Calculated properties

Q: What does r2SCAN give for Zn2AuRh (space group P4/mmm)?
A: The electron-phonon interaction constant λ_el-ph is 0.16, the relative contribution of the three lowest phonon branches to λ is 45 %, the T_c is 0.00 K, the anisotropic superconducting transition temperature is 0.00 K, the renormalized Sommerfeld coefficient γ_0(1 + λ_ep) is 1.9 mJ/(K² mol of formula units) and the N(E_F) for both spins is 0.17 per eV per atom.

Task: estimate the r2SCAN result for Ga2Pt4HfY (space group P-6m2).
Answer: E_form -1.1 eV atom⁻¹

Task: estimate the r2SCAN result for MgLa4Si3O13 (space group P63).
Answer: ∂E_g/∂p 30.6 meV/GPa, calculated slope of E_g versus the natural logarithm of volume -3.85 eV, calculated direct band gap deformation potential ∂E_g,dir/∂ln V -3.99 eV and bulk modulus B 126 GPa

Q: What does r2SCAN give for CuBSe2 (space group Pna21)?
A: The bulk modulus is 96 GPa.

Q: What does r2SCAN give for Ca2GaVO6 (space group P21/c)?
A: The root-mean-square displacement of calcium atoms along a at 298 K is 0.085 Å, the r.m.s. amplitude of vibration of calcium parallel to the b axis at 298 K is 0.087 Å, the rms displacement of Ca along c at 298 K is 0.086 Å, the root-mean-square displacement of gallium atoms along a at 298 K is 0.062 Å, the r.m.s. amplitude of vibration of gallium parallel to the b axis at 298 K is 0.062 Å and the rms displacement of Ga along c at 298 K is 0.063 Å.

Q: What does r2SCAN+U give for Ca2Cr3O8 (space group P-1)?
A: The electron effective mass at 11° from [01−1] is 2.0 m0, the electron mass in a direction 15° away from the perpendicular to the b–c plane is 4.8 m0 and the electron effective mass at 9° from [111] is 8.8 m0.

Q: What does r2SCAN give for Ga6Cu4Sr (space group P-6m2)?
A: The average Bader volume of Sr is 18.2 Å3, the average Bader volume of Cu is 14.9 Å3 and the average Bader volume of Ga is 16.7 Å3.

Task: estimate the HSE06 result for Ru2SrO6 (space group P-31m) (+1.6% biaxial strain in the (10-10) plane).
Answer: calculated energy gap 0.0 eV
In the lab, unstrained Ru2SrO6 (P-31m) shows a band gap of 0.4 eV (single crystal, 10 K, Ru L3 RIXS).

Task: estimate the r2SCAN+rVV10 result for In4ZnCdSe4S4 (space group Pm).
Answer: shear elastic modulus 18 GPa and Young's modulus 48 GPa

Task: estimate the r2SCAN+U result for TiMnO4 (space group P2/c).
Answer: abs(C_Q) for Ti 18.4 MHz and highest Ti NQR frequency 3.56 MHz

Q: What does r2SCAN give for Ag3Ga7 (space group C2/m)?
A: The CIELAB lightness L* is 93, the CIELAB a* is 0.00, the CIELAB yellow-blue coordinate b* is 0.00 and the C* is 1.

Task: estimate the r2SCAN result for Ba2RhC2 (space group P-3m1).
Answer: g(E_F) 0.81 per eV per atom